- monoclinic Cs2NiO3 (space group C2/m): r²SCAN+rVV10 energy relative to competing phases 9 meV per atom
- PuAsSe (space group P4/nmm): HSE06 maximum local moment m_max 4.79 μB, saturation magnetization 0.00 T, FM stabilisation energy against the most favourable competing order -12 meV per magnetic atom
- B2 CoGa (space group Pm-3m), on the lattice of CoAl: PBEsol average distance from each atom to its closest neighbor 2.442 Å, average nearest-neighbor distance at the 8-coordinate Ga site 2.442 Å
- orthorhombic magnesium tellurite molybdate (space group P21212): r2SCAN magnetization M 0.00 μB per atom
- monoclinic zinc thioindate (space group P21/m): HSE06 calculated minimum vertical gap between the valence and conduction bands 2.48 eV; vs experimental value: ZnIn2S4 (hexagonal, P63mc): band gap 2.5 eV (powder, 300 K, UV-Vis diffuse reflectance)
- monoclinic dichlorine hexaoxide (space group Cc): r²SCAN+D4 calculated band gap 1.59 eV
- orthorhombic AgMnNaTe2 (space group Fdd2): r2SCAN V/N 30.2 A^3/atom
- tetragonal Au8O3S (space group P-42m), -1.6% (001) biaxial strain: LDA effective mass of electrons 0.61 m_0
- monoclinic digallium trisulfide (space group Cc): r2SCAN density 3.56 g/cm3, energy relative to competing phases -32 meV per atom, cohesive energy of the solid 3.72 eV atom⁻¹; vs experimental value: density 3.7 g/cm³, cohesive energy 3.92 eV per atom (heats of formation)
- hexagonal ClCs3O (space group P63/mmc): HSE06 calculated minimum vertical gap between the valence and conduction bands 3.19 eV
- RuTe2 (space group Pa-3): r²SCAN+rVV10 elastic shear modulus 88 GPa, modulus of elasticity in tension 213 GPa
- hexagonal BaCu2LaSb2 (space group P-6m2): r2SCAN heat of formation -0.89 eV atom⁻¹